Calculations on Mo4NbTa [P-3m1] with LDA yield a cell volume per atom of 15.7 Å3/atom.
With r²SCAN, we obtain for Ni4La3Ge2 [C2/m] a cell volume per atom of 20.5 Å3/atom.
With r²SCAN, we obtain for Pt5Fe [Cmmm] a cell volume per atom of 14.9 Å3/atom.
With r²SCAN+U, we obtain for KCo(HCO2)3 [C2/c] a cell volume per atom of 11.7 Å3/atom. Experiment gives KCo(HCO2)3 (C2/c) a volume of 11.75 Å³/atom (293 K, diffraction).
With r²SCAN, we obtain for Zn4HgS2Se3 [R3m] ((10-10) biaxial strain, ε = -0.8%) a cell volume per atom of 22.5 Å3/atom.
With r²SCAN, we obtain for Al2B3N5 [R3m] ((0001) biaxial strain, ε = -2.25%) a cell volume per atom of 7.4 Å3/atom.
With r²SCAN+rVV10, we obtain for OsY6Br10 [P-1] a cell volume per atom of 31.0 Å3/atom.
With r²SCAN, we obtain for Pb2SrCs2Se4 [C2/m] ((001) biaxial strain, ε = -1.5%) a cell volume per atom of 36.4 Å3/atom.
With HSE, we obtain for AlCdNO [Pmc21] a cell volume per atom of 12.8 Å3/atom.
With r²SCAN, we obtain for Cd2Ru2O7 [Fd-3m] a cell volume per atom of 11.8 Å3/atom.
With GGA-PBEsol, we obtain for Ga2Co3Sr [P6/mmm] a cell volume per atom of 15.1 Å3/atom.
With HSE06+D3(BJ), we obtain for SnPtS2Te2 [P3m1] (+2% biaxial strain in the (0001) plane) a cell volume per atom of 23.5 Å3/atom.
Calculations on CsCl-type AlOs with r²SCAN yield a cell volume per atom of 13.5 Å3/atom.
Calculations on Z-phase CrTaN [P4/nmm] ((100) biaxial strain, ε = +1%) with r²SCAN+SOC yield a cell volume per atom of 11.2 Å3/atom.
With HSEsol, we obtain for CdTl2GeTe4 [I-42m] a cell volume per atom of 30.9 Å3/atom. Measurements on it find a volume of 31.08 Å³/atom (175 K, diffraction).
With vdW-DF2, we obtain for MoTiV2S8 [Pmm2] a cell volume per atom of 20.0 Å3/atom.
With r²SCAN, we obtain for AlAuCaO4 [P212121] a cell volume per atom of 13.0 Å3/atom.
Calculations on UTl3Se3 [P21/m] with r²SCAN+rVV10 yield a cell volume per atom of 32.0 Å3/atom.
With GGA-PBEsol, we obtain for alpha-GeTe [R3m] (at 1.5 GPa) a cell volume per atom of 25.4 Å3/atom. Measurements on GeTe (Fm-3m) at ambient pressure find a volume of 27.27 Å³/atom (diffraction).
Calculations on TaRb2FrTe4 [I-42m] (I222 ordering) with GGA-PBEsol yield a cell volume per atom of 43.7 Å3/atom.
Calculations on Bi3La4Sr2N2 [I4/mmm] with r²SCAN+rVV10 yield a cell volume per atom of 30.4 Å3/atom.
Calculations on Ga3CuPd4Ce2 [P-4m2] with PET-OMat-S (machine-learned potential) yield a cell volume per atom of 18.9 Å3/atom.
Calculations on C4H4GaI3N2 [P-1] with LDA yield a cell volume per atom of 17.9 Å3/atom. Measurements on it find a volume of 19.56 Å³/atom (123 K, diffraction).
With r²SCAN+U, we obtain for Bi2FeGaO6 [R3] a cell volume per atom of 12.4 Å3/atom.
Calculations on montroydite (HgO) [Pnma] ((001) biaxial strain, ε = -2%) with PBEsol+D3(BJ) (remark: doubtful: it relaxed to a cell whose proportions differ from the given one's by over 8%) yield a cell volume per atom of 14.1 Å3/atom. In experiments on unstrained HgO (Pnma), the volume is 16.07 Å³/atom (diffraction).
With r²SCAN, we obtain for BeMgSiS4 [I-4] a cell volume per atom of 20.0 Å3/atom.
With SOGGA11, we obtain for TaRh2B4 [Immm] (-0.75% uniaxial strain along [001]) a cell volume per atom of 9.7 Å3/atom.
With r²SCAN, we obtain for LaAgCdF6 [P42nm] a cell volume per atom of 17.6 Å3/atom.
Calculations on RhMg13 [C2/m] with r²SCAN yield a cell volume per atom of 21.2 Å3/atom.
Calculations on WNbS4 [Pm] with r²SCAN+rVV10 yield a cell volume per atom of 18.7 Å3/atom.
With optB88-vdW, we obtain for WNb2CN2 [Amm2] a cell volume per atom of 10.9 Å3/atom.
With HSE, we obtain for AlB2-type ZrB2 [P6/mmm] a cell volume per atom of 10.2 Å3/atom. As measured, it has a volume of 10.18 Å³/atom (diffraction).